{"compound": "Sr2TeS", "space_group": "R-3m", "method": "HSE06", "computed band gap [eV]": 2.5}
{"compound": "Be2MgF6", "space_group": "I-42m", "method": "PBE", "density [g/cm³]": 1.31, "energy above competing phases [meV/atom]": 38, "cohesive energy [eV/atom]": 5.07}
{"compound": "NaNGeO", "space_group": "R3m", "method": "PBE", "hole mass (harmonic mean over directions) [m_e]": 1.426}
{"compound": "Al2ZnGeN4", "space_group": "Pmn21", "method": "r2SCAN+rVV10", "density [g/cm³]": 4.76, "energy above competing phases [meV/atom]": -3, "cohesive energy [eV/atom]": 5.09}
{"compound": "GaScO3", "space_group": "P63/mmc", "system": "under biaxial strain of -2.4% in the (11-20) plane", "method": "rev-vdW-DF2", "computed smallest direct gap [eV]": 3.284}
{"compound": "ZnSiB2O6", "space_group": "P2", "method": "r2SCAN", "computed band gap [eV]": 4.9}
{"compound": "TaInF6", "space_group": "Fm-3m", "method": "PBE", "computed band gap [eV]": 4.1}
{"compound": "Mo2WNbSe8", "space_group": "P-6m2", "system": "selenium-site bismuth (site 4 of 4), substitution level 1/24", "method": "LAK", "density of states within about 0.4 eV of the Fermi level [states/eV per atom]": 0.354}
{"compound": "MgPt4Cd2Zn", "space_group": "P4/mmm", "method": "r2SCAN", "density [g/cm³]": 14.35, "energy above competing phases [meV/atom]": -3, "cohesive energy [eV/atom]": 4.10, "states at Fermi level [per eV per atom]": 0.24}
{"compound": "TaVSi2", "space_group": "P-6m2", "method": "MACE-MPA-0 (machine-learned potential)", "remark": "doubtful: the cell is unstable against strain in DFT", "elastic constant C11 [GPa]": 152.2, "elastic constant C12 [GPa]": 183.0, "elastic constant C13 [GPa]": 1.66, "elastic constant C33 [GPa]": 484.3, "elastic constant C44 [GPa]": 15.65}
{"compound": "Ga2HfS4", "space_group": "P-3m1", "method": "r2SCAN+rVV10", "density [g/cm³]": 4.82, "energy above competing phases [meV/atom]": 1, "cohesive energy [eV/atom]": 4.79}
{"compound": "Nb7B2C6", "space_group": "P-3m1", "method": "r2SCAN", "volume [Å³/atom]": 11}
{"compound": "ZnSO4", "space_group": "I-4", "observed": "ZnSO4 (Pnma): density = 3.8 g/cm³, cohesive energy = 2389 kJ/mol (standard enthalpy of atomisation at 298 K)", "method": "r2SCAN", "density [g/cm³]": 2.99, "energy above competing phases [meV/atom]": 15, "cohesive energy [eV/atom]": 4.18}
{"compound": "Ga2PSb", "space_group": "P3m1", "method": "PBE", "volume [Å³/atom]": 25}
{"compound": "LuLa3", "space_group": "Pm-3m", "method": "r2SCAN+rVV10", "net moment [μB/atom]": 0.0}
{"compound": "AuHf2", "space_group": "I4/mmm", "system": "under biaxial strain of +1.6% in the (001) plane", "method": "LDA", "density of states within about 0.2 eV of the Fermi level [states/eV per atom]": 0.396, "mean Fermi velocity [10⁵ m/s]": 4.514}
{"compound": "Pt3FeY2", "space_group": "R-3m", "method": "r2SCAN", "net moment [μB/atom]": 0.5}
{"compound": "RePa", "space_group": "Cmcm", "method": "r2SCAN", "volume [Å³/atom]": 21}
{"compound": "SnAlF5", "space_group": "Imma", "method": "r2SCAN+rVV10", "quadrupole splitting of ¹¹⁹Sn [mm/s]": 3.63}
{"compound": "Rb2N3Cl", "space_group": "C2/m", "method": "r2SCAN+rVV10", "shear modulus [GPa]": 5.8, "Young's modulus [GPa]": 15.6}
{"compound": "gamma-trisilicon tetranitride", "space_group": "Fd-3m", "method": "r2SCAN", "lowest optical phonon at the zone centre (negative if imaginary) [cm⁻¹]": 318.8}
{"compound": "ReOs3Ir2O12", "space_group": "P2/m", "method": "PBEsol", "density [g/cm³]": 11.61, "states at Fermi level [per eV per atom]": 0.39}
{"compound": "V2TcRu", "space_group": "Fm-3m", "method": "r2SCAN", "volume [Å³/atom]": 13}
{"compound": "L12 Pd3Ti", "system": "uniaxial [001] strain of +0.8%", "observed": "unstrained Pd3Ti (Pm-3m): volume = 13.94 Å³/atom (diffraction)", "method": "LDA", "volume [Å³/atom]": 14}
{"compound": "NbHfP2", "space_group": "P-6m2", "system": "uniaxial [1-100] strain of +1.5%", "method": "PBE", "density of states within about 0.2 eV of the Fermi level [states/eV per atom]": 0.420}
{"compound": "Ti", "space_group": "P6/mmm", "observed": "Ti (P63/mmc): resistivity = 48 μΩ cm (single crystal, along c, 273 K), electron–phonon coupling constant = 0.38 (by McMillan's formula, from Tc and Debye temperature, mu* = 0.13); Ti (hcp (α), P63/mmc): resistivity = 46.9 μΩ cm (single crystal, in the basal plane, 300 K)", "method": "PBEsol", "resistivity from phonons at 300 K (in the basal plane) [μΩ cm]": 51.07, "resistivity from phonons at 300 K (along c) [μΩ cm]": 50.26, "electron-phonon coupling constant λ": 0.470, "electrons' mean free path at 300 K [nm]": 3.213}
{"compound": "Na2H5B", "space_group": "Pc", "method": "r2SCAN", "Young's modulus [GPa]": 15}
{"compound": "silver tetrafluoroaurate", "space_group": "I4/mcm", "method": "DD-r2SCANH with spin-orbit coupling", "computed band gap [eV]": 3.2}
{"compound": "WY6O12", "space_group": "R-3", "observed": "volume = 13.45 Å³/atom (diffraction)", "method": "r2SCAN", "volume [Å³/atom]": 14}
{"compound": "W2TaCN2", "space_group": "Amm2", "system": "(010)-oriented surface, thickness t = 4.4 Å", "method": "PBE", "mean distance to the nearest neighbour [Å]": 2.094, "distance between the film's outermost nuclei [Å]": 2.707, "shortest distance between two atoms [Å]": 2.048}
{"compound": "O3-NaCoO2", "space_group": "R-3m", "system": "+2.4% uniaxial strain along [1-100], other dimensions held", "method": "PBEsol", "energy relative to the unstrained cell [meV/atom]": 5.287, "uniaxial stress, positive in tension [GPa]": 7.553}
{"compound": "Föppl-structure dilithium peroxide", "system": "under biaxial strain of -1.5% in the (11-20) plane", "observed": "unstrained LiO (P63/mmc): density = 2.3 g/cm³; unstrained LiO (P63/mmc): a = 3.183, c = 7.726 Å (diffraction)", "method": "PBEsol", "lattice constant a [Å]": 3.095, "lattice constant c [Å]": 7.445, "density [g/cm³]": 2.440, "mean distance to the nearest neighbour [Å]": 1.771, "shortest distance from Li to its first shell of neighbours [Å]": 1.944, "longest distance from Li to its first shell of neighbours [Å]": 2.117}